Within GGA-PBEsol, monoclinic MgCd2ZnSe4 in Cm, No. 8 is found to have a mean electron effective mass of 0.10 m_e.
Within r2SCAN with spin–orbit coupling, rhombohedral FeScF6 in R-3, No. 148 is found to have a magnetic anisotropy constant of -0.11 MJ/m³ and a magnetic anisotropy energy of -0.078 meV per magnetic atom.
Experiment gives CaTa2O6 (phase not stated) a band gap of 4.0 eV. Within HSE, cubic calcium metatantalate (CaTa2O6) in Fm-3m, No. 225 is found to have a theoretical band gap of 3.60 eV.
Within r²SCAN, monoclinic CuBSeS in Cc, No. 9 is found to have a volume of 15.4 Å³/atom.
hexagonal CaZnGa in P6_3/mmc, No. 194 was studied in r²SCAN, where its colour CIELAB (L*) equals 84, its colour CIELAB (a*) equals 0.00, its colour CIELAB (b*) equals 14 and its colour CIELAB (C*) equals 14.
Within r²SCAN, monoclinic Li6Zr2O7 in C2/c, No. 15 is found to have an energy above hull of 0.0 meV/atom, a cohesive energy of 5.49 eV/atom and a density of 3.57 g/cm³.
rhombohedral Ga3AlPAs3 in R3m, No. 160 ((11-20)-plane biaxial strain: +2.4%, cell clamped out of plane) was studied in r2SCAN+rVV10, where its energy relative to the unstrained cell equals 14.59 meV/atom and its mean in-plane stress, positive in tension equals 4.210 GPa.
In the lab, Ta on GaAs shows a Schottky barrier for electrons of 0.85 eV (300 K). Within r2SCAN with HSE06 band edges, a film of Ta on GaAs(001) (remark: this method failed a lab check: a barrier's change between two contacts on one III–V crystal; this method failed a lab check: a barrier's change between two nitrides or other such compounds on Si or Ge) is found to have an electron barrier of 0.66 eV and a hole barrier of 0.56 eV.
rhombohedral KAmSe2 in R-3m, No. 166 was studied in r2SCAN+rVV10, where its sizes of spin moments (with spin-orbit coupling, Am) equals 5.79 μB and its net spin moment (with spin-orbit coupling) equals 5.85 μB per formula unit.
In the lab, AgNbO3 (Pbcm) shows a band gap of 2.8 eV (polycrystal, UV-vis absorption). Within r2SCAN0, AgNbO3 in Pbcm (on the r2SCAN structure) is found to have a theoretical band gap of 4.18 eV.
tetragonal lutetium oxide bromide (LuOBr) in P4/nmm, No. 129 (300 K) was studied in r2SCAN+rVV10, where its cubic forces at classical thermal displacements percent of harmonic equals 14, its four phonon percent of heat carrying phonons scattering equals 14 and its tunnelling percent of conductivity equals 2.
Within HSE06 with spin–orbit coupling, monoclinic La2N2Se in C2/c, No. 15 is found to have a undoped Seebeck coefficient (best conducting, 900 K) of 482 μV/K, a undoped Seebeck coefficient (second, 900 K) of -547 μV/K and a undoped Seebeck coefficient (third, 900 K) of -421 μV/K.